Simulation summary

Task: estimate the DFT (r2SCAN) result for La4RuSb (P2_1/m, No. 11).
Answer: atomic volume 32 A^3/atom

Q: What does AM05 give for BaSn3S4 (Cmmm, No. 65)?
A: The atomic volume is 27 A^3/atom.

Q: What does MACE-MPA-0 (machine-learned potential) give for CdHgS2 (P21)?
A: The atomic volume is 27 A^3/atom.

Task: estimate the DFT-PBEsol result for antiperovskite Sc3InN (Pm-3m).
Answer: atomic volume 17 A^3/atom
Experimentally, it has a volume of 17.60 Å³/atom (diffraction).

Q: What does r2SCAN+rVV10 give for Cs3DyY2Se6 (C2/m, No. 12)?
A: The atomic volume is 32 A^3/atom.

Task: estimate the DFT (r2SCAN) result for Fe2Pd2Pt (Immm, No. 71).
Answer: atomic volume 14 A^3/atom

Q: What does r2SCAN+rVV10 give for C3H7BaN3O3S3 (P2_1/c, No. 14)?
A: The atomic volume is 12 A^3/atom.
When it is measured, the volume is 12.47 Å³/atom (173 K, diffraction).

Q: What does DFT (r2SCAN) give for Ba3Co(CN)3 (P6_3/m, No. 176)?
A: The atomic volume is 21 A^3/atom.

Task: estimate the DFT (r2SCAN) result for CaPdGa3 (Cmcm, No. 63).
Answer: atomic volume 19 A^3/atom

Q: What does DFT (r2SCAN) give for GdC6N9 (Cmcm)?
A: The atomic volume is 14 A^3/atom.

Task: estimate the r2SCAN+rVV10 result for ThReBr (P-3m1, No. 164).
Answer: atomic volume 28 A^3/atom

Q: What does SevenNet-l3i5 (machine-learned potential) give for hexagonal Ni3N (biaxially strained by +1% in the (10-10) plane)?
A: The atomic volume is 10 A^3/atom.